Computed values

Formula; Space group; Case; Theory; Computed E_gap [eV]; experiment
cubic In2Si2O7; Fd-3m; -; GGA-PBEsol; 1.94; -
Be2SnZn2Te5; Imm2; -; optB88-vdW; 0.72; -
zinc blende BSb; -; r2SCAN-optimized structure; HSE; 1.24; -
orthorhombic Au4InSn3; Pmm2; -; WC; 0.00; -
tetragonal WRuNi2; I4/mmm; -; optPBE-vdW; 0.00; -
orthorhombic KNa2AuO2; Pnnm; -; HSE; 3.57; -
orthorhombic AgGaSTe; I2_12_12_1; -; HISS; 1.97; -
tetragonal Rb2PdBr4Cl2; I4/mmm; -; HSE; 1.22; -
tetragonal Cs3SbBr6; P4_2/m; -; HSE; 3.57; -
cubic NiSc2O4; Fd-3m; -; r²SCAN+U; 3.02; -
SiTe; P63mc; -; optB86b-vdW; 0.00; SiTe (amorphous): optical gap = 1.24 eV (mobility edge to mobility edge transition, pump-probe reflectivity)
MgZr3Ru2; P4/mmm; -; r²SCAN+rVV10; 0.00; -
FeSb2O3Br2; P-1; -; HSE; 2.86; -
C14H14CdN2O5; P-1; -; HSE; 4.48; -
monoclinic K2TlInCl4; P2/m; -; HSE; 3.92; -
hexagonal SiO2; P6_322; -; HSE; 7.27; SiO2 (phase not stated): band gap = 8.8 eV (approximate value)
tetragonal AgNaIn2S4; I-42m; -; MN15; 3.36; -
trigonal Tl3Bi2Cl9; P321; -; HSE; 3.92; -
trigonal ZnBiP; P3m1; -; HSE; 0.00; -
triclinic C11H14BrNO3S; P-1; -; HSE; 4.75; -
rhombohedral InBiTe2; R3m; (11-20) slab, film thickness 6.6 Å; GGA-PBEsol; 0.25; -
triclinic CsMnCr2O8; P-1; -; HSE; 2.71; -
delafossite YCuO2; R-3m; under biaxial strain of +1% in the (0001) plane; B3LYP; 4.52; unstrained YCuO2 (phase not stated): optical gap = 3.5 eV
AlSb; -; based on the r²SCAN-rVV10 crystal structure; HSE06 with spin-orbit coupling; 1.54; band gap = 1.6 eV (sphalerite, 298 K)
orthorhombic Ga2AlN3; Imm2; under biaxial strain of -1% in the (001) plane; M06; 4.49; Ga2AlN3 (alloy, P63mc): band gap = 4.09 eV (film, photoluminescence peak)
monoclinic C16H17NO; P2_1; -; r²SCAN+rVV10; 4.01; -
Ca2RhZn3; P63/mmc; (10-10) surface, 13.8 Å film; DFT-LDA; 0.00; -
10H-ZnS; P6_3mc; under biaxial strain of -1.5% in the (11-20) plane; DD-r²SCANH; 4.00; unstrained ZnS (phase not stated): band gap = 3.67 eV
sillenite Bi12GeO20; -; -; PBE0; 4.41; band gap = 3.2 eV
orthorhombic SrMg2ZnF8; Cmmm; -; HSE; 7.98; -
Ag2MgSiO4; I-4; at 8 GPa; r²SCAN; 1.19; -
orthorhombic PbHg2SnS4; Pmmm; -; r²SCAN; 0.00; -